Calculated properties

D019 Ti3Sn (P63/mmc), Au substituting for Sn, 1 in 6 | DFT (r2SCAN) | length of lattice vector a 5.854 Å | length of lattice vector c 4.757 Å | ⟨d⟩ from the doped site to its 12 NNs 2.908 Å | ΔV/V (per-atom volumes) -1.015 %
YVO4 (I41/amd) | PBE0 | length of lattice vector a 7.122 Å | length of lattice vector c 6.263 Å [experimental value: a = 7.13 Å (ZrSiO4 type)]
Sc4WRu5 (P4/mmm) | DFT (r2SCAN) | length of lattice vector a 3.156 Å | length of lattice vector c 16.05 Å
TaVSi₆C₈ (Pm), +1.5% strain applied along the [100] axis | DFT (r2SCAN) | length of lattice vector a 5.470 Å | unit-cell edge length b 3.106 Å | length of lattice vector c 10.61 Å | crystal density 4.648 g/cm3 | average nearest-neighbor distance 1.909 Å | shortest Ta nearest-neighbour distance 2.045 Å
HF (Cmc21), at 1 GPa | HSE06+D3 (remark: doubtful: two programs disagree under rVV10) | length of lattice vector a 4.997 Å | unit-cell edge length b 3.225 Å
B2 ScIr | DFT (LDA) | length of lattice vector a 3.162 Å [experimental value: a = 3.206 Å]
PtNi (Pmmn), -1% strain applied along the [001] axis | DFT (PBEsol) | length of lattice vector a 2.673 Å | unit-cell edge length b 3.713 Å | length of lattice vector c 5.198 Å | crystal density 16.34 g/cm3 | average nearest-neighbor distance 2.496 Å | shortest Pt nearest-neighbour distance 2.496 Å
MgPd₃In₃ (R3̄m) | DFT (r2SCAN) | length of lattice vector a 9.114 Å | length of lattice vector c 5.554 Å
Co₃Fe₂Ni₂ (Imm2), at 15 gigapascals | DFT (PBEsol) | length of lattice vector a 2.392 Å | unit-cell edge length b 3.406 Å | length of lattice vector c 16.85 Å | crystal density 9.818 g/cm3 | average nearest-neighbor distance 2.386 Å | mean distance between the cobalt site and the 12 closest atoms 2.402 Å